| Crystal | Space group | System | measured | Method | Remark | Result |
|---|---|---|---|---|---|---|
| CsPuSbO<sub>6</sub> | Imma | - | - | r2SCAN shifted to the HSE06 gap | - | index of refraction for a-polarized light (589 nm) 2.15; refractive index n<sub>b</sub> at 589 nm 2.19; refractive index for 589 nm light polarised parallel to the c-axis 2.12 |
| Ge<sub>2</sub>SeTe | - | atomically thin sheet, biaxially strained in plane by +1.5% | - | PET-OMAD-S (machine-learned potential) | without LO-TO splitting | highest phonon wavenumber at q = 0 (without LO–TO splitting) 221 1/cm |
| K<sub>3</sub>NaSe<sub>2</sub> | P-4m2 | - | - | MGGAC | - | electron effective mass 0.36 m₀ |
| Co<sub>5</sub>Ni<sub>4</sub>Ir | P1 | - | - | r²SCAN | - | elastic stiffness C24 -22.4 GPa; elastic stiffness C25 6.2 GPa; elastic stiffness C26 -0.6 GPa; elastic stiffness C34 -1.6 GPa; elastic stiffness C35 8.3 GPa; elastic stiffness C36 -1.3 GPa |
| NaCd<sub>2</sub>GaO<sub>4</sub> | I-42m | - | - | PBEsol | doubtful | ε<sub>∞</sub> (isotropic average) 4.666; directionally averaged long-wavelength refractive index 2.160 |
| AlSiO3(OH) | P21/c | - | - | r²SCAN | - | formation energy per atom -2.7 eV atom⁻¹ |
| Zr<sub>2</sub>PdCu<sub>3</sub>Al<sub>2</sub> | P3m1 | - | - | MACE-MPA-0 (machine-learned potential) | - | elastic constant C<sub>44</sub> 57.42 GPa; VRH Poisson's ratio 0.305; longitudinal sound velocity v<sub>l</sub> (polycrystalline) 5.499 km/s; aggregate shear-wave velocity V<sub>S</sub> 2.910 km/s; elastic Debye temperature θ<sub>D</sub> 383.5 K |
| Ba<sub>4</sub>PtTi<sub>2</sub>O<sub>10</sub> | Cmce | mobile holes (h⁺) | - | HSE06 + spin-orbit coupling | The holes are so heavy that they may hop rather than move in bands, which the calculation assumes | thermoelectric power (TEP) at 900 K with doping of 1e+18 per cubic centimetre 774 μV K⁻¹; thermoelectric power (TEP) at 900 K with doping of 1e+19 per cubic centimetre 575 μV K⁻¹; thermoelectric power (TEP) at 900 K with doping of 1e+20 per cubic centimetre 376 μV K⁻¹; thermoelectric power (TEP) at 900 K with doping of 1e+21 per cubic centimetre 173 μV K⁻¹ |
| Zr4NbRu5 | P4/mmm | - | - | r²SCAN | - | elastic stiffness C11 337 GPa; elastic stiffness C12 138 GPa; elastic stiffness C13 130 GPa; elastic stiffness C33 352 GPa; elastic stiffness C44 69.0 GPa; elastic stiffness C66 68.5 GPa |
| AgTaO3 | R-3c | N on O's site, in equilibrium with the phases into which the crystal would decompose | - | r2SCAN with HSE06 band edges | further charges may be stable | energy of formation for net charge -1 with the electron chemical potential at the VBM 6.66 eV |
| Ag<sub>3</sub>BiF<sub>7</sub> | Cm | - | - | r²SCAN | may be too low, without LO-TO splitting | high-frequency edge of the phonon DOS 447 1/cm |
| YIn2AlSe6 | C2/c | - | - | r2SCAN+rVV10 | - | effective hole mass m<sub>h</sub> parallel to [10−1] 0.42 m₀; effective hole mass along a direction tilted 22° from the normal to the a–b plane 1.0 m₀; hole eff. mass (b direction) 2.2 m₀ |
| GaAs(110) with an Al(110) overlayer | - | - | - | r2SCAN+rVV10 | this method failed a lab check: work of separation | W<sub>sep</sub> 1.13 J m-2 |
| Y<sub>2</sub>Hf<sub>2</sub>O<sub>5</sub>Se<sub>2</sub> | I4/mmm | antisite Se on the O sublattice (Se<sub>O</sub>), at (0, 0, 0) on Wyckoff site 2a, growth optimized to form this defect | - | r2SCAN with HSE06 band edges | - | energy of formation for net charge 0 with the electron chemical potential at the VBM 1.37 eV |
| Na<sub>3</sub>LiRu<sub>2</sub>O<sub>6</sub> | C2/m | - | - | r²SCAN | - | Ru quadrupolar coupling constant C<sub>Q</sub> (absolute value) 111 MHz; max. NQR freq. (Ru) 33.4 MHz |
| scandium tantalate | P2<sub>1</sub>/c | - | - | r²SCAN | - | elastic stiffness C44 150 GPa; elastic stiffness C55 115 GPa; elastic stiffness C66 172 GPa; elastic stiffness C15 38.3 GPa; elastic stiffness C25 -27.1 GPa; elastic stiffness C35 36.1 GPa |
| TiPd3In2 | Cmmm | - | - | r²SCAN | - | CIELAB lightness L* 78; CIE a* -1; CIELAB b* (+ yellow, − blue) 0.00; C* value in CIELAB color space 1 |
| promethium(III) fluoride | I4/mmm | - | - | r²SCAN | - | valence-band separation E<sub>v1</sub> − E<sub>v2</sub> 0.32 eV |
| Sc<sub>2</sub>TeS | P6<sub>3</sub>/mmc | ε<sub>biax</sub> = -3.6% in the (0001) plane | - | PBEsol | - | calculated energy gap 0.0 eV |
| Mo3Ru4Co | Cmm2 | - | - | r²SCAN | - | D(E) averaged from about 0.2 eV below to about 0.2 eV above E<sub>F</sub> 0.884 states/eV per atom; Voigt–Reuss–Hill shear modulus 119.5 GPa; aggregate Young's modulus Y (VRH) 315.1 GPa; VRH Poisson's ratio 0.318; longitudinal sound velocity v<sub>l</sub> (polycrystalline) 6.334 km/s; aggregate shear-wave velocity V<sub>S</sub> 3.272 km/s |
| zinc silicate-II | - | Li replacing Zn (Li<sub>Zn</sub>), at the allowed chemical potentials that minimize its formation energy | - | r2SCAN with HSE06 band edges | further charges may be stable | defect formation enthalpy with the Fermi energy at midgap 0.92 eV |
| SrCa<sub>3</sub>Ge<sub>2</sub> | Pmc2<sub>1</sub> | Li replacing Ca (Li<sub>Ca</sub>), Wyckoff position 2b at (0.5, 0.18, 0.67) | - | r2SCAN with HSE06 band edges | - | (0/-) acceptor level above the valence band 0.01 eV; (0/-) acceptor level below the conduction band 0.81 eV |
| RbGaPH | P63mc | on the lattice of RbAlPH | - | M05-2X | - | calculated energy gap 4.7 eV |
| Ru<sub>7</sub>B<sub>3</sub> | P6<sub>3</sub>mc | vacancy-mediated Ru self-diffusion, path: the easiest | - | r2SCAN on a learned potential's paths | - | diffusion energy barrier 2.32 eV |
| HgPtCl<sub>6</sub> | C2/m | uniaxial [001] strain of +3% | - | MACE-MPA-0+D3(BJ) (machine-learned potential) | without LO-TO splitting | highest phonon wavenumber at q = 0 (without LO–TO splitting) 331 1/cm |
| antimony(III) telluride | C2/m | - | Sb2Te3 (R-3m): shear modulus = 18 GPa (polycrystal, 300 K, resonant ultrasound), Young's modulus = 45 GPa (polycrystal, 300 K, resonant ultrasound) | r2SCAN+rVV10 | - | G-modulus 18 GPa; modulus of elasticity 43 GPa |
| Fe2CoGe | P4/mmm | - | - | r²SCAN | - | imaginary dielectric function ε<sub>2</sub> (interband only) at 0.5 eV 37; imaginary dielectric function ε<sub>2</sub> (interband only) at 0.75 eV 31; imaginary dielectric function ε<sub>2</sub> (interband only) at 1 eV 29; imaginary dielectric function ε<sub>2</sub> (interband only) at 1.25 eV 28; imaginary dielectric function ε<sub>2</sub> (interband only) at 1.5 eV 21; imaginary dielectric function ε<sub>2</sub> (interband only) at 2 eV 16 |
| Co2Zn2Ge | P-3m1 | -2.4% uniaxial strain along [11-20], other dimensions held | - | HSE06 | - | lowest zone-center optical phonon frequency (negative if imaginary) 121.8 1/cm |
| Ni<sub>3</sub>CdAl<sub>2</sub> | P4/mmm | - | - | PBEsol | - | D(E) averaged from about 0.2 eV below to about 0.2 eV above E<sub>F</sub> 0.474 states/eV per atom |
| Rh<sub>8</sub>Cu | I4/mmm | - | - | PBEsol+DMFT | - | maximum long-time d-shell magnetic moment in the paramagnetic phase 0.211 μ_B; largest instantaneous d-shell magnetic moment 1.324 μ_B; mass enhancement factor 1.269 |
| MgZr2Ti | P4/mmm | - | - | r²SCAN | - | G-modulus 39.9 GPa; modulus of elasticity 102 GPa; negative ratio of transverse to axial strain 0.28; density 4.88 g/cm³; hydrostatic bulk modulus 75.4 GPa; universal anisotropic index 0.80 |
| Cs<sub>2</sub>KNbPo<sub>4</sub> | I-42m | - | - | r2SCAN shifted to the HSE06 gap + spin-orbit coupling | - | calculated excess of the optical onset over the energy gap 0.03 eV; direct absorption onset at α = 10 μm⁻¹ 1.77 eV; direct absorption coefficient at 589 nm 20 per μm; limiting efficiency of a 0.5-micrometre-thick solar cell based on the direct absorption spectrum 31.7 % |